DFT results

## TlInUCl6 (P-31c)
r2SCAN+U results
U–Cl nearest-neighbor distance: 2.64 Å
In–Cl nearest-neighbor distance: 3.17 Å
Tl–Cl nearest-neighbor distance: 3.24 Å

## antifluorite K2O
DFT-r2SCAN results
volume per atom: 21.5 Å³ per atom
experiment: volume = 22.22 Å³/atom (diffraction)

## Hf2Si, (10-10) film, about 12 Å thick
rev-vdW-DF2 results
WF: 4.11 eV

## BiCo2F9 (C2)
r2SCAN+U results
remark: has imaginary modes
softest phonon mode frequency (negative if unstable): -14 cm^-1
ω_max: 627 cm^-1
ωLO,max at Γ: 626 cm^-1